Computed values

Compound  Space group  Case  Functional  Mean atomic volume [A^3/atom]  experiment
Cd3Cs2F12Sc  R-3m  -  DFT-r2SCAN  19.1  -
Br4Cs5H  C2/m  -  SevenNet-l3i5 (machine-learned potential)  47.7  -
NaO4STl  P31c  -  DFT-r2SCAN  17.3  -
Mn2N  P63/mmc  P = 6 GPa  DFT-HSE06  8.3  -
CaCuP  P63/mmc  -  DFT-PBEsol  17.8  -
CdS2Zn  P-4m2  [001] axis strained uniaxially by -0.8%  DFT-r2SCAN  22.3  -
RbO  Immm  -  rSCAN  22.0  -
Mg3TiAg4  P4/mmm  -  DFT (LDA)  16.8  -
Au6Mg2Pt  C2/m  -  DFT-r2SCAN  17.0  -
HfOsN4  Cmcm  -  r2SCAN+rVV10  14.1  -
CoHfN3Y  Pmmn  -  DFT-r2SCAN  11.5  -
Fe5Co4  I4/mmm  -  DFT-r2SCAN  11.4  -
TaNbN2  Pmma  -  PET-OMAD-S (machine-learned potential)  10.4  -
CdO5SiSn  C2/c  -  DFT-PBEsol  12.2  -
AgPtY2  Amm2  -  DFT-r2SCAN  23.2  -
SnTe  R3m  -  PET-MAD-S 1.6 (machine-learned potential)  32.7  SnTe (Fm-3m): volume = 31.45 Å³/atom (diffraction)